Calculated properties

| Formula | Symmetry | Case | measured | Method | Volume per atom [A^3/atom] |
|---|---|---|---|---|---|
| VReRuGe | F-43m, #216 | - | - | r2SCAN meta-GGA | 13.6 |
| CuPt2AuS3 | Imma, #74 | - | - | r2SCAN+rVV10 | 20.3 |
| CsTlI4 | I-4, #82 | - | - | r2SCAN meta-GGA | 49.6 |
| RbTiO2F | Pmm2, #25 | - | - | r2SCAN meta-GGA | 15.8 |
| Ge | P3m1 | - | Ge (Fd-3m): volume 22.63 Å³/atom (diffraction) | r2SCAN meta-GGA | 22.8 |
| WMo2Ru | Fm-3m, #225 | - | - | DFT (PBEsol) | 15.1 |
| CaP3 | P-1 | - | - | r2SCAN+rVV10 | 20.0 |
| zinc monoxide (ZnO) | - | (0001) in-plane biaxial strain of +0.5% | unstrained ZnO (P63mc): volume 11.80 Å³/atom (diffraction) | DFT (PBEsol) | 11.8 |
| Ag4CuI4Br | I4, #79 | - | - | r2SCAN+rVV10 | 26.2 |
| LiBaPt | P4/nmm | - | - | r2SCAN meta-GGA | 24.6 |
| ordered Sc0.5Ga0.5N | R-3m, #166 | (0001) in-plane biaxial strain of -0.5% | - | DFT (PBE) | 10.6 |
| Li5GeN3 | Pmmn, #59 | - | - | r2SCAN+rVV10 | 9.0 |
| aluminium antimonide (AlSb) | - | pressure: 0.5 GPa | AlSb (F-43m) at ambient pressure: volume 28.86 Å³/atom (diffraction) | PBE+SOC | 30.0 |
| rubidium tetrachloroplatinate(II) (Rb2PtCl4) | P4/mmm, #123 | - | - | r2SCAN+rVV10 | 31.1 |
| cristobalite-type boron orthophosphate | I-4, #82 | - | volume 10.38 Å³/atom (diffraction) | r2SCAN+rVV10 | 10.3 |
| antiperovskite Ca3PbO | Pm-3m | - | volume 22.77 Å³/atom (diffraction) | HSE06 hybrid DFT | 22.8 |